| compound | space group | system | observed | functional | result |
|---|---|---|---|---|---|
| cubic Mg3NF3 | Pm-3m, no. 221 | (210) face, terminated by MgF2 over Mg2NF, from the bulk band edges | - | DFT-r2SCAN | surface electron affinity χ 1.42 eV |
| orthorhombic Fe5Ge2 | Ibam, no. 72 | (001) biaxial strain, ε = -1% | - | DFT-HSE06 | calculated electronic band gap 0.00 eV |
| double perovskite RuLuBa2O6 | - | - | volume 14.15 Å³/atom (diffraction) | optPBE-vdW | volume 14.6 A^3/atom |
| MgCd3Te4 | P-43m | electrons | - | r²SCAN+SOC | S (900 K, doping 1e+18 cm⁻³) -380 uV/K; S (900 K, doping 1e+19 cm⁻³) -195 uV/K; S (900 K, doping 1e+20 cm⁻³) -76 uV/K |